Task: estimate the a learned potential, quasi-harmonic to first order, on a structure that the potential relaxed and DFT didn't result for LuMnC2 [P63/mmc, hexagonal].
Answer: mean linear thermal expansion at 300 K by a learned potential 7.1 10⁻⁶/K, mean linear thermal expansion from 300 to 1000 K by a learned potential 8.3 10⁻⁶/K, mean Grüneisen parameter at 300 K by a learned potential 1.20, thermal pressure coefficient at 300 K by a learned potential 3.25 MPa/K, thermal expansion along a at 300 K by a learned potential 7.2 10⁻⁶/K and thermal expansion along b at 300 K by a learned potential 7.2 10⁻⁶/K

Task: estimate the a learned potential, quasi-harmonic to first order, on a structure that the potential relaxed and DFT didn't result for Y4Ge3 [I-43d, cubic].
Answer: mean linear thermal expansion at 300 K by a learned potential 9.5 10⁻⁶/K, mean linear thermal expansion from 300 to 1000 K by a learned potential 9.8 10⁻⁶/K, mean Grüneisen parameter at 300 K by a learned potential 1.31, thermal pressure coefficient at 300 K by a learned potential 2.13 MPa/K, thermal expansion along a at 300 K by a learned potential 9.5 10⁻⁶/K and thermal expansion along b at 300 K by a learned potential 9.5 10⁻⁶/K

Task: estimate the a learned potential, quasi-harmonic to first order, on a structure that the potential relaxed and DFT didn't result for CeLuCo4 [F-43m].
Answer: mean linear thermal expansion at 300 K by a learned potential 14.3 10⁻⁶/K, mean linear thermal expansion from 300 to 1000 K by a learned potential 14.7 10⁻⁶/K, mean Grüneisen parameter at 300 K by a learned potential 1.63, thermal pressure coefficient at 300 K by a learned potential 4.32 MPa/K, thermal expansion along a at 300 K by a learned potential 14.3 10⁻⁶/K and thermal expansion along b at 300 K by a learned potential 14.3 10⁻⁶/K

Q: What does a learned potential, quasi-harmonic to first order, on a structure that the potential relaxed and DFT didn't give for La2Pd3Ge4 [Cmcm]?
A: The mean linear thermal expansion at 300 K by a learned potential is 12.9 10⁻⁶/K, the mean Grüneisen parameter at 300 K by a learned potential is 2.06, the thermal pressure coefficient at 300 K by a learned potential is 4.15 MPa/K, the thermal expansion along a at 300 K by a learned potential is 19.8 10⁻⁶/K, the thermal expansion along b at 300 K by a learned potential is -1.3 10⁻⁶/K and the thermal expansion along c at 300 K by a learned potential is 20.3 10⁻⁶/K.

Q: What does a learned potential, quasi-harmonic to first order, on a structure that the potential relaxed and DFT didn't give for NbP2 [C2/m]?
A: The mean linear thermal expansion at 300 K by a learned potential is 4.7 10⁻⁶/K, the mean linear thermal expansion from 300 to 1000 K by a learned potential is 5.4 10⁻⁶/K, the mean Grüneisen parameter at 300 K by a learned potential is 1.02 and the thermal pressure coefficient at 300 K by a learned potential is 2.26 MPa/K.

Q: What does PET-OMAD, quasi-harmonic to first order (on a structure that the potential relaxed and DFT didn't) give for magnesium difluoride [P-31m, trigonal]?
A: The mean linear thermal expansion at 300 K by a learned potential is 11.0 10⁻⁶/K, the mean linear thermal expansion from 300 to 1000 K by a learned potential is 13.1 10⁻⁶/K, the thermal expansion along a at 300 K by a learned potential is 12.6 10⁻⁶/K, the thermal expansion along b at 300 K by a learned potential is 12.6 10⁻⁶/K and the thermal expansion along c at 300 K by a learned potential is 7.7 10⁻⁶/K.
In the lab, MgF2 (P42/mnm) shows a linear thermal expansion coefficient of 11.5 10⁻⁶/K (ceramic, 293 to 773 K, hot-pressed), a linear thermal expansion coefficient of 8.9 10⁻⁶/K (in the basal plane) and a linear thermal expansion coefficient of 14.5 10⁻⁶/K (along c, 293 K).

Q: What does a learned potential, quasi-harmonic to first order, on a structure that the potential relaxed and DFT didn't give for LiLa3Sb2Te2 [P4/mmm, tetragonal]?
A: The mean linear thermal expansion at 300 K by a learned potential is 11.4 10⁻⁶/K, the mean linear thermal expansion from 300 to 1000 K by a learned potential is 11.6 10⁻⁶/K, the mean Grüneisen parameter at 300 K by a learned potential is 1.47, the thermal pressure coefficient at 300 K by a learned potential is 1.80 MPa/K, the thermal expansion along a at 300 K by a learned potential is 10.8 10⁻⁶/K and the thermal expansion along b at 300 K by a learned potential is 10.8 10⁻⁶/K.

Q: What does PET-OMAD, quasi-harmonic to first order (on a structure that the potential relaxed and DFT didn't) give for Na2AuSb [Cmcm, orthorhombic]?
A: The mean linear thermal expansion at 300 K by a learned potential is 27.8 10⁻⁶/K, the mean Grüneisen parameter at 300 K by a learned potential is 1.39, the thermal expansion along a at 300 K by a learned potential is 30.8 10⁻⁶/K, the thermal expansion along b at 300 K by a learned potential is 33.0 10⁻⁶/K and the thermal expansion along c at 300 K by a learned potential is 19.5 10⁻⁶/K.

Q: What does a learned potential, quasi-harmonic to first order, on a structure that the potential relaxed and DFT didn't give for TbPd2AsP [I4mm, tetragonal]?
A: The mean linear thermal expansion at 300 K by a learned potential is 15.3 10⁻⁶/K, the mean Grüneisen parameter at 300 K by a learned potential is 2.64, the thermal pressure coefficient at 300 K by a learned potential is 6.03 MPa/K, the thermal expansion along a at 300 K by a learned potential is 8.4 10⁻⁶/K, the thermal expansion along b at 300 K by a learned potential is 8.4 10⁻⁶/K and the thermal expansion along c at 300 K by a learned potential is 28.9 10⁻⁶/K.

Q: What does a learned potential, quasi-harmonic to first order, on a structure that the potential relaxed and DFT didn't give for Dy3Hg3Sn2 [Cmcm, orthorhombic]?
A: The mean linear thermal expansion at 300 K by a learned potential is 17.0 10⁻⁶/K, the mean Grüneisen parameter at 300 K by a learned potential is 2.10, the thermal pressure coefficient at 300 K by a learned potential is 3.51 MPa/K, the thermal expansion along a at 300 K by a learned potential is 19.8 10⁻⁶/K, the thermal expansion along b at 300 K by a learned potential is 20.2 10⁻⁶/K and the thermal expansion along c at 300 K by a learned potential is 11.0 10⁻⁶/K.

Task: estimate the PET-OMAD, quasi-harmonic to first order (on a structure that the potential relaxed and DFT didn't) result for CoGaAl2O6 [R3, rhombohedral].
Answer: mean linear thermal expansion at 300 K by a learned potential 6.2 10⁻⁶/K, mean linear thermal expansion from 300 to 1000 K by a learned potential 8.2 10⁻⁶/K, mean Grüneisen parameter at 300 K by a learned potential 1.32, thermal expansion along a at 300 K by a learned potential 5.4 10⁻⁶/K, thermal expansion along b at 300 K by a learned potential 5.4 10⁻⁶/K and thermal expansion along c at 300 K by a learned potential 7.8 10⁻⁶/K

Task: estimate the a learned potential, quasi-harmonic to first order, on a structure that the potential relaxed and DFT didn't result for Na2TbTlPb4 [P4/mmm].
Answer: mean linear thermal expansion at 300 K by a learned potential 23.4 10⁻⁶/K, mean Grüneisen parameter at 300 K by a learned potential 1.82, thermal pressure coefficient at 300 K by a learned potential 2.75 MPa/K, thermal expansion along a at 300 K by a learned potential 21.9 10⁻⁶/K, thermal expansion along b at 300 K by a learned potential 21.9 10⁻⁶/K and thermal expansion along c at 300 K by a learned potential 26.4 10⁻⁶/K

Q: What does a learned potential, quasi-harmonic to first order, on a structure that the potential relaxed and DFT didn't give for BaPd12B4 [Im-3]?
A: The mean linear thermal expansion at 300 K by a learned potential is 10.2 10⁻⁶/K, the mean linear thermal expansion from 300 to 1000 K by a learned potential is 11.0 10⁻⁶/K, the mean Grüneisen parameter at 300 K by a learned potential is 1.66, the thermal pressure coefficient at 300 K by a learned potential is 4.25 MPa/K, the thermal expansion along a at 300 K by a learned potential is 10.2 10⁻⁶/K and the thermal expansion along b at 300 K by a learned potential is 10.2 10⁻⁶/K.

Task: estimate the a learned potential, quasi-harmonic to first order, on a structure that the potential relaxed and DFT didn't result for ReRhPt [Pnma, orthorhombic].
Answer: mean linear thermal expansion at 300 K by a learned potential 6.8 10⁻⁶/K, mean linear thermal expansion from 300 to 1000 K by a learned potential 7.0 10⁻⁶/K, mean Grüneisen parameter at 300 K by a learned potential 2.41, thermal pressure coefficient at 300 K by a learned potential 6.66 MPa/K, thermal expansion along a at 300 K by a learned potential 8.6 10⁻⁶/K and thermal expansion along b at 300 K by a learned potential 5.9 10⁻⁶/K

Task: estimate the a learned potential, quasi-harmonic to first order, on a structure that the potential relaxed and DFT didn't result for Pt2AlTaO8 [Cmm2].
Answer: mean linear thermal expansion at 300 K by a learned potential 3.0 10⁻⁶/K, mean linear thermal expansion from 300 to 1000 K by a learned potential 4.4 10⁻⁶/K, mean Grüneisen parameter at 300 K by a learned potential 0.82, thermal pressure coefficient at 300 K by a learned potential 2.24 MPa/K, thermal expansion along a at 300 K by a learned potential 2.3 10⁻⁶/K and thermal expansion along b at 300 K by a learned potential 4.0 10⁻⁶/K

Q: What does a learned potential, quasi-harmonic to first order, on a structure that the potential relaxed and DFT didn't give for NaCuSe [P4/nmm]?
A: The mean linear thermal expansion at 300 K by a learned potential is 29.8 10⁻⁶/K, the mean Grüneisen parameter at 300 K by a learned potential is 1.90, the thermal pressure coefficient at 300 K by a learned potential is 4.08 MPa/K, the thermal expansion along a at 300 K by a learned potential is 34.6 10⁻⁶/K, the thermal expansion along b at 300 K by a learned potential is 34.6 10⁻⁶/K and the thermal expansion along c at 300 K by a learned potential is 20.1 10⁻⁶/K.